First-principles data

DFT-r2SCAN predicts that ordered ZrGe₀.₅Si₀.₅ in P2₁/m has a heat of formation of -0.91 eV per atom. optB88-vdW predicts that a two-dimensional crystal of PtSSe in R3̄m (layer count 4) has a cleavage energy of 0.57 J m⁻². r2SCAN with HSE06 band edges predicts that N-site C (CN) in Ca₃HfZr₂N₆ in C2/m (atomic position 4i: 0.17, 0, 0.06) (remark: further charges may be stable) has an emission linewidth at 300 K for electron capture by the 0 charge state of 0.40 eV. As measured, Bi1.5In0.5Se3 (alloy, R-3m) has a band gap of 0.6 eV (film, optical). DFT-HSE06 gives Bi3InSe6 in R3m a theoretical electronic band gap of 0.98 eV. r2SCAN+rVV10 gives Sc₃SeI₄Cl₃ in P3m1 a theoretical minimum vertical band gap in the presence of SOC of 1.74 eV. DFT-r2SCAN predicts that Zr₂TaRh in P4/mmm has an interband contribution to ε_2 at 3 eV of 15 and an interband contribution to ε_2 at 5 eV of 13. PBEsol+SOC gives Fe₃Pt₂Pd in P4/mmm a theoretical electronic band gap of 0.00 eV. HSE06+D3 predicts that beta-BeI₂ has a theoretical electronic band gap of 4.70 eV. DFT-r2SCAN gives ScZrAl₂ in Pmma a density of states at the Fermi energy of 0.60 per eV per atom. r2SCAN+rVV10 gives a random substitutional alloy of WSSe in P6₃/mmc a mean atomic volume of 19.5 Å³/atom. r2SCAN+rVV10 predicts that Ba₃SeS₂ in P3̄m1 has a Ba c-axis RMS displacement at 298 K of 0.101 Å, a root-mean-square displacement of barium perpendicular to the c axis at 298 K of 0.101 Å, a Se c-axis RMS displacement at 298 K of 0.104 Å, a root-mean-square displacement of selenium perpendicular to the c axis at 298 K of 0.105 Å, a S c-axis RMS displacement at 298 K of 0.107 Å and a root-mean-square displacement of sulfur perpendicular to the c axis at 298 K of 0.106 Å. DFT-HSE06 gives K₃Bi₂NpTe₆ in C2/m a theoretical minimum direct band gap of 2.34 eV. DFT-r2SCAN gives Zn4SeSPo2 in I-4 a mean atomic volume of 25.9 Å³/atom. DFT-r2SCAN predicts that Zr5Si4 in P63/mcm has a distance between the nearest zirconium and silicon atoms of 2.63 Å and a NN Zr–Zr separation of 2.83 Å. DFT-r2SCAN gives Sc₆Ga₂CN in Fm3̄m a C_abs/V of a small sphere in water (400–700 nm) of 11 μm²/μm³ and a C_abs/V of a small sphere in water (700–1350 nm) of 2.8 μm²/μm³. r2SCAN+rVV10 gives Pt₂Si₃(101̄0) on cubic PbTiO₃(100) a shortest distance across the interface of 1.62 Å and an interface dipole barrier of 1.45 eV. DFT-r2SCAN predicts that ScV3O9 in C2/c has a dω_max/dP of 4.5 cm-1/GPa, a −∂ln ν/∂ln V for the topmost phonon mode of 0.14, a minimum mode Grüneisen parameter γ_min (ω ≥ 50 cm-1) of -2.2 and a B_0 of 33 GPa. GLLB-SC predicts that GaBPAs in R3m has a harmonic mean of the directional hole effective masses of 0.227 m_0. r2SCANh predicts that Bi₃NbO₇ in P1̄ (remark: without LO-TO splitting) has a highest phonon wavenumber at q = 0 (without LO–TO splitting) of 821 cm^-1. PBEsol+D3 gives Sr₂Sb₂O₂S₃ in C2/m (biaxial ε_∥ = +2.4%, (001) plane) an energy relative to the unstrained structure of 8.904 meV atom⁻¹ and a mean biaxial stress (tension positive) of 2.713 GPa. DFT-r2SCAN gives Ti₁₀Sn₇ in P3̄1m (remark: metallic, and in good metals electrons carry most of the heat) a B/G of 1.84, a longitudinal sound velocity of 5.29 km/s, a S-wave velocity V_S of 2.97 km/s, an average speed of sound of 3.31 km/s, a Θ_D of 368 K and a κ_L,min of 0.87 W m-1 K-1. DFT-r2SCAN gives LiBiP₂O₇ in P2₁ a theoretical minimum direct band gap of 5.01 eV and a theoretical band gap including spin-orbit coupling of 3.96 eV. r2SCAN+rVV10 gives YVSeS₃ in P1̄ a V_zz(Y) of 2.64 ×10²¹ V/m², a quadrupole asymmetry parameter for yttrium of 0.79, a V_zz(V) of -2.30 ×10²¹ V/m², a quadrupole asymmetry parameter for vanadium of 0.66, a magnitude of e²qQ/h at the V site of 2.89 MHz and a highest V NQR frequency of 0.590 MHz. DFT-HSE06 gives Cu2Al2TeSe3 in C2 a theoretical minimum direct band gap of 2.09 eV, a theoretical band gap including spin-orbit coupling of 2.00 eV and a theoretical minimum vertical band gap in the presence of SOC of 2.00 eV.